In the lab, AlSb (F-43m) shows a volume of 28.86 Å³/atom (diffraction). We ran PET-OMAD-S (machine-learned potential) on wurtzite AlSb and found that its V/N is 29.1 A^3/atom.

When Rb2TiNbSe6 in Cm is calculated with r2SCAN+rVV10, the V/N is 27.6 A^3/atom.

When Au<sub>7</sub>Ga<sub>7</sub>Gd<sub>4</sub>Pt<sub>2</sub> in P-4m2, tetragonal is calculated with r2SCAN, the V/N is 19.7 A^3/atom.

As measured, AuGeY (P63mc) has a volume of 20.52 Å³/atom (diffraction). When AuGeY in P6<sub>3</sub>mc, hexagonal is calculated with r2SCAN, the V/N is 20.9 A^3/atom.

Experimentally, unstrained CdSe (P63mc) has a volume of 28.05 Å³/atom (diffraction). When zinc-blende CdSe in F-43m (-1% biaxial strain in the (001) plane) is calculated with bond-order (force field), the V/N is 27.4 A^3/atom.

Experimentally, Re (P63/mmc) has a volume of 14.71 Å³/atom (diffraction). When hcp Re in P63/mmc is calculated with PET-OMAD-S (machine-learned potential), the V/N is 14.6 A^3/atom.

We ran PBEsol on Co<sub>2</sub>ScSi<sub>2</sub> in I4/mmm, tetragonal and found that its V/N is 13.3 A^3/atom.

As measured, BP (F-43m) at ambient pressure has a volume of 11.77 Å³/atom (diffraction). We ran r2SCAN on zinc-blende BP in F-43m (at 20 GPa) and found that its V/N is 10.5 A^3/atom.